Computed values

r2SCAN shifted to the HSE06 gap run on CoSbS3 in Pnma finished: calculated optical absorption onset relative to Eg = 0.76 eV, energy at which direct absorption first reaches 10 per micrometre = 2.00 eV, α_dir(589 nm) = 23 per μm, ideal solar cell efficiency η (thickness L = 0.5 μm, direct absorption) = 13.9 %
r2SCAN+U run on WO(PO₄) in C2/c finished: hole effective mass mh* at 10° from the (100) normal = 2.7 mₑ, hole effective mass along [010] = 7.3 mₑ, hole eff. mass (10° from c) = 13 mₑ
r2SCAN+U+rVV10 run on BaAg₂MnBr₈ in P1̄ finished: electron m* at 23° relative to [101] = 0.74 mₑ, effective electron mass at 8° to the b* axis = 7.5 mₑ, electron m* at 2° relative to [101̄] = 16 mₑ
DFT (LDA) run on RbOsF₆ in R3̄m finished: magnetization M = 0.38 μB/atom
DFT-r2SCAN run on SrPbGeO₅ in C2/c finished: cell volume per atom = 14.4 A^3/atom
r2SCAN+rVV10 with HSE06 band edges run on P43212 ZnP2(001) on R-3m NaHoS2(10-14) (remark: 4f levels left out) finished: valence band offset (ZnP₂ relative to NaHoS₂) = 1.11 eV, conduction band offset (ZnP₂ relative to NaHoS₂) = 0.13 eV
r2SCAN+rVV10 run on In3AlBi4 in P-43m finished: density = 6.91 g/cm^3, E_compound − E_competing phases = 11 meV per atom, E_coh = 2.75 eV per atom, electronic DOS g(EF) = 0.01 per eV per atom
DFT-r2SCAN run on Pa₇Te in Fm3̄m finished: Pa 6d contribution to N(EF) in states per eV per Pa atom = 0.34, Pa 5f contribution to N(EF) in states per eV per Pa atom = 1.22, Te 5s contribution to N(EF) in states per eV per Te atom = 0.014, Te 5p contribution to N(EF) in states per eV per Te atom = 0.073
DFT-r2SCAN run on NaCd2GaSe2S2 in Fmm2 finished: average electronic part of the relative permittivity = 5.257, n_avg (long-wavelength limit, mean over directions) = 2.293
r2SCAN+rVV10 run on vertical platinum ditelluride/In2Se3-up heterostructure of monolayers (remark: unreliable, as it has next to no gap) finished: interlayer binding energy = 15.0 meV Å⁻², interlayer spacing = 3.53 angstrom, interface dipole barrier = -0.409 eV
DFT-r2SCAN run on Hf₂Ga₅ in P4/mbm finished: CIE L* = 80, a* coordinate in CIELAB color space = -1, CIE 1976 b* coordinate = 3, CIELAB chroma = 3
SevenNet-l3i5 (machine-learned potential) run on Hf3Pt2NiAl3 in P-62m finished: E_f = -0.92 eV per atom
r2SCAN+D4 run on C₂H₉N₄O₄P in Cc, at 2 GPa (remark: doubtful) finished: directional harmonic mean hole mass ⟨1/mh*⟩⁻¹ = 4.353 mₑ
DFT-r2SCAN run on Mg6Si2N in Fm-3m finished: ΔSC = 0.14 meV, relative variation of the superconducting energy gap Δ = 44 %, London magnetic penetration depth = 70 nm, superconducting coherence length = 450 nm, electronic heat capacity coefficient renormalised by electron-phonon coupling = 11 mJ/(K² mol of formula units), N(EF) for both spins = 0.36 per eV per atom
r2SCAN with HSE06 band edges run on InAlO₃ in P6₃/mmc, Hᵢ center, in the growth that favours it most finished: ΔEf(q = +1) with the Fermi energy at the VBM = -1.33 eV, ΔEf(q = -1) with the Fermi energy at the VBM = 6.10 eV
r2SCAN+rVV10 run on Cs2AgAsI6 in Fm-3m finished: cell volume per atom = 39.4 A^3/atom
r2SCAN+rVV10 run on RbNa2GaP2 in Ibam finished: formation energy relative to the convex hull = 80 meV per atom, E_coh = 2.69 eV per atom, density = 2.84 g/cm^3
r2SCAN+U run on CeNiV₂O₈ in P3̄m1 finished: hole effective mass in the ab plane = 2.7 mₑ, hole effective mass along c = 6.3 mₑ
DFT-r2SCAN run on ytterbium rhodium silicide (YbRh₂Si₂) in I4/mmm finished: magnetization M = 0.05 μB/atom
DFT-r2SCAN run on PrCo₄B in P6/mmm finished: resistivity–mean free path product along the worst axis = 20.3 ×10⁻¹⁶ Ω m², degree of spin polarization of the current = 36 %
PET-OMat-S (machine-learned potential) run on β-silver gallium oxide, +5.4% shear strain between [001] and [010] finished: energy relative to the unstrained structure = 2.585 meV per atom, shear stress = 1.117 GPa
rVV10 run on In₂N in R3̄m, on the lattice of Sc2N finished: frequency of the lowest Γ-point optical mode (negative values denote imaginary frequencies) = 34.34 cm⁻¹
DFT-HSE06 run on MgBe2H6 in P21 finished: calculated minimum direct energy gap = 6.03 eV
DFT-r2SCAN run on Pd₃Zn₂Al in Cmmm finished: reflectivity at 450 nm = 39 %, reflectivity at 550 nm = 57 %, reflectivity at 633 nm = 75 %, reflectivity at 650 nm = 78 %
DFT-r2SCAN run on wurtzite-stannite Ag₂HgSnSe₄, +3% uniaxial strain along [010] finished: largest Ag–ligand distance in the first coordination shell = 2.693 angstrom, mean ε_trans = -1.103 %
DFT-HSE06 run on Zn₂MoO₄(TeO₃) in P2₁, (001) facet, outermost layer ZnO, subsurface O, from the bulk band edges finished: E_vac − E_VBM = 8.14 eV
DFT-r2SCAN run on Li₄MgPd₆Ag₄Si₁₆ in F4̄3m finished: magnetization M = 0.00 μB/atom
r2SCAN+rVV10 run on Ba₂In₃Bi₅ in Ibam finished: occupation n_5p per Ba atom = 6.0, centre of gravity of the occupied Ba 5p states with respect to the Fermi energy = -14.57 eV, occupation n_5s per In atom = 1.3, centre of gravity of the occupied In 5s states with respect to the Fermi energy = -5.57 eV, occupation n_5p per In atom = 2.0, occupation n_6s per Bi atom = 1.8
optB88-vdW run on Ti₂Rh in I4/mmm finished: cell volume per atom = 15.3 A^3/atom
DFT-r2SCAN run on Sc4AgAl3 in Pmmm finished: bulk elastic modulus = 83 GPa
r2SCAN + spin-orbit coupling run on BaZn₂Si₂O₇ in Cmcm, negative charge carriers (e⁻) finished: Seebeck coefficient at 600 K and a carrier concentration of 1e+18 cm⁻³ = -473 uV/K, Seebeck coefficient at 600 K and a carrier concentration of 1e+19 cm⁻³ = -278 uV/K, Seebeck coefficient at 600 K and a carrier concentration of 1e+20 cm⁻³ = -110 uV/K
DFT-r2SCAN run on Rb₂U₃O₈(IO₃)₄ in P1̄ finished: cell volume per atom = 17.3 A^3/atom [expt.: volume = 16.90 Å³/atom (diffraction)]